Calculated properties

[PBEsol+DMFT] trigonal VWS3Se in P3m1, #156, P = 6 GPa: electronic specific heat coefficient Cel/T = 11.466 mJ/(mol K²)
[PBEsol+DMFT] Co5Ti in Amm2: electronic specific heat coefficient Cel/T = 57.114 mJ/(mol K²)
[PBEsol+DMFT] tetragonal CaFe2SiP in I4mm, #107, (100) surface plane, film 3.9 angstroms in thickness: electronic specific heat coefficient Cel/T = 60.50 mJ/(mol K²)
[PBEsol+DMFT] hexagonal WNi7 in P-6m2, #187: electronic specific heat coefficient Cel/T = 21.624 mJ/(mol K²)
[PBEsol+DMFT] monoclinic CaLa2Ni4Ga2 in C2/m, #12: electronic specific heat coefficient Cel/T = 16.227 mJ/(mol K²)
[PBEsol+DMFT] L12 Ni3In, -1% [110] uniaxial strain: electronic specific heat coefficient Cel/T = 26.248 mJ/(mol K²); vs expt.: Ni3In (P63/mmc): Sommerfeld coefficient = 51.6 mJ/(mol K²) (with the phonons' share taken from Ni₃Sn, at a low temperature, from the heat capacity, on a sintered polycrystal)
[PBEsol+DMFT] RhNi3Se8 in P-3m1: electronic specific heat coefficient Cel/T = 11.14 mJ/(mol K²)
[PBEsol+DMFT] orthorhombic ZrV2Mn in Immm, #71: electronic specific heat coefficient Cel/T = 14.064 mJ/(mol K²)
[PBEsol+DMFT] monoclinic BaRu2O8 in C2/m, #12: electronic specific heat coefficient Cel/T = 40.40 mJ/(mol K²)
[PBEsol+DMFT] MnFe6 in C2/m, +3% uniaxial strain along [010], other dimensions held (remark: not the ground state): electronic specific heat coefficient Cel/T = 59.150 mJ/(mol K²)
[PBEsol+DMFT] monoclinic ordered Hf0.5Zr0.5IrNi in Pm, #6: electronic specific heat coefficient Cel/T = 6.540 mJ/(mol K²)
[PBEsol+DMFT] trigonal SrFe2Se6 in P-31m, #162, P = 0.5 GPa: electronic specific heat coefficient Cel/T = 54.000 mJ/(mol K²)
[PBEsol+DMFT] monoclinic MoCr3B4 in Pm, #6: electronic specific heat coefficient Cel/T = 19.088 mJ/(mol K²)
[PBEsol+DMFT] tetragonal Hf2WPd in P4/mmm, #123, +1.5% [110] uniaxial strain: electronic specific heat coefficient Cel/T = 6.660 mJ/(mol K²)
[PBEsol+DMFT] tetragonal NiAu in P4/nmm, #129, P = 8 GPa: electronic specific heat coefficient Cel/T = 16.396 mJ/(mol K²)
[PBEsol+DMFT] VCoAs, (110) film, about 8 Å thick (on the ordered crystal's own axes), with Ru for the outermost Co: electronic specific heat coefficient Cel/T = 8.127 mJ/(mol K²)